First-principles data

r²SCAN+rVV10 run on amorphous As39S61 (remark: a learned potential made the glass; its conductivities tend to be high) finished: Cahill-Pohl minimum thermal conductivity at 300 K = 0.32 W m⁻¹ K⁻¹, high-temperature minimum thermal conductivity (Cahill model) = 0.32 W m⁻¹ K⁻¹, longitudinal speed of sound = 2.52 km/s, transverse acoustic velocity = 1.31 km/s
OFR2 run on rhombohedral MoNb2AlC3 (molybdenum niobium aluminum carbide) [R3m] finished: near-Fermi-level density of states (DOS, window half-width ≈ 0.2 eV) = 0.335 states/eV per atom
PBEsol run on Ca2GeSe4 [P21/m] finished: ΔEf = -1.18 eV atom⁻¹
r²SCAN shifted to the HSE06 gap run on triclinic PbWO3(SeO3) [P-1] finished: direct absorption edge (α = 1 μm⁻¹) = 4.05 eV, theoretical absorption edge offset above Eg = 0.20 eV, direct absorption edge (α = 10 μm⁻¹) = 4.49 eV, 589 nm absorption coefficient due to k-conserving transitions = 0.00 per μm, ideal solar cell efficiency for a 0.5 μm thick absorber with direct absorption only = 0.0 %
r2SCAN run on orthorhombic TeSeO4 [Ima2] finished: theoretical VBM–CBM gap = 3.41 eV
r²SCAN+rVV10 run on Fm-3m Rh (100)/Pmc21 AlGaN2 (010) [wurtzite (10-10)] finished: shortest distance across the interface = 2.08 Å, interface dipole = 0.317 eV
r2SCAN run on rhombohedral intermetallic Sc4Ni2RhAu [R-3m] finished: electronic DOS at the Fermi energy = 0.62 per eV per atom
r2SCAN run on tetragonal intermetallic Ba2Mg [I4/mmm] finished: mean atoms-in-molecules (AIM) charge on Ba = 0.68 e, mean atoms-in-molecules (AIM) charge on Mg = -1.36 e
r²SCAN+rVV10 run on orthorhombic Sr2Pd2Sb3 (strontium palladium antimonide) [Cmcm] finished: free-carrier plasma energy without interband screening = 2.77 eV, minimum principal-axis bare plasma energy ħω_p,min = 1.79 eV, lowest volume plasmon energy Ep = 12.78 eV, −ε′/ε″ (633 nm) = 0.20, fraction of incident sunlight absorbed by an opaque specimen = 49 %, daylight transmittance of a 10 nm film = 39 %
r2SCAN run on monoclinic Mn2Te3 (manganese telluride) [P21/m] finished: mean atoms-in-molecules (AIM) basin volume for Mn = 13.1 Å3, mean atoms-in-molecules (AIM) basin volume for Te = 35.8 Å3
r²SCAN+U run on monoclinic FeH2P2O7 [C2/c], calculated at 600 K finished: median heat-carrier MFP = 8.2 nm, thermal-conductivity-weighted median phonon group velocity = 3.0 km/s
HSE06 run on monoclinic SiH3F [P21/c] finished: theoretical minimum vertical gap between the valence and conduction bands = 7.39 eV, bandgap calculated with spin–orbit coupling (SOC) = 7.23 eV
HSE06 run on monoclinic Na3Li2TcO6 (sodium lithium technetium oxide) [C2/m] finished: theoretical VBM–CBM gap = 2.66 eV
r2SCAN run on rhombohedral intermetallic Y2Rh3Ir [R-3m] finished: Fermi-level density of states g(EF) in the presence of SOC = 0.50 per eV per atom, SOC-corrected cohesive energy = 5.86 eV atom⁻¹
r2SCAN run on HgPdTeO6 [P-31c] finished: electron density-of-states effective mass = 0.45 m0, conduction-band effective DOS at 300 K = 7.6e+18 cm⁻³, energy offset of the second conduction band from the first = 0.64 eV, effective mass of holes = 2.9 m0, mh* (DOS) = 7.6 m0, hole effective density of states (Nv) at 300 K = 5.3e+20 cm⁻³
r²SCAN+U run on triclinic Cd2FeGeO4 [P1] finished: modulus of rigidity (G) = 33.2 GPa, Young's modulus = 88.3 GPa, Poisson ratio (ν) = 0.33, density = 6.31 g/cc, inverse volume compressibility = 84.2 GPa, elastic anisotropy (universal index) = 0.79
HSE06 run on monoclinic HfO2 [P21/c], interstitial Mg (remark: further charges may be stable) finished: zero-phonon line energy E_ZPL for capture of a hole by the defect with charge +1 = 5.12 eV, E_rel (h⁺ capture at q = +1) = 0.93 eV, luminescence peak if a centre of charge +1 captures a hole radiatively = 4.18 eV, emission FWHM at 300 K for hole capture in charge state +1 = 0.63 eV
B3LYP run on perovskite TbScO3, using the r²SCAN-relaxed structure (remark: 4f levels left out) finished: theoretical minimum vertical gap between the valence and conduction bands = 6.59 eV [experiment: TbScO3 (Pnma): optical gap 5.61 eV (extrapolated as a direct edge, at an unstated temperature, by spectroscopic ellipsometry, on a film)]
r²SCAN+rVV10 run on Al-B-O glass (cation ratio Al:B = 61:39) (remark: a learned potential made the glass) finished: density = 2.674 g/cc, Young's modulus = 101.504 GPa, average cation coordination number = 4.008, avg. bond length = 1.680 Å, formation energy = -2.929 eV atom⁻¹
r2SCAN run on hexagonal intermetallic MgAu2Ga [P63/mmc] (remark: metallic, and in good metals electrons carry most of the heat) finished: Wiedemann–Franz estimate of κe at T = 300 K = 85 W m⁻¹ K⁻¹, Pugh's ratio B/G = 2.65, P-wave velocity VP = 3.79 km/s, transverse acoustic velocity = 1.90 km/s, average acoustic velocity = 2.13 km/s, θ_Debye = 242 K, minimum lattice thermal conductivity = 0.61 W m⁻¹ K⁻¹
r2SCAN run on monoclinic Ca8Mn3N8 (calcium manganese nitride) [C2/m] finished: density = 3.25 g/cc, energy relative to competing phases = 39 meV atom⁻¹, E_coh = 4.39 eV atom⁻¹, total density of states (TDOS) at EF = 0.26 per eV per atom
r²SCAN+rVV10 run on triclinic C26H22N6 [P-1] finished: mean atoms-in-molecules (AIM) charge on C = 0.17 e, mean atoms-in-molecules (AIM) charge on H = 0.06 e, mean atoms-in-molecules (AIM) charge on N = -0.96 e
r2SCAN run on tetragonal intermetallic Y2MgPd2 [P4/mbm] finished: V/N = 22.3 Å3/atom
HSE06 run on tetragonal Ag2CdI4 (silver cadmium iodide) [I-42m], (101) facet, 17.0 Å thick finished: theoretical VBM–CBM gap = 3.18 eV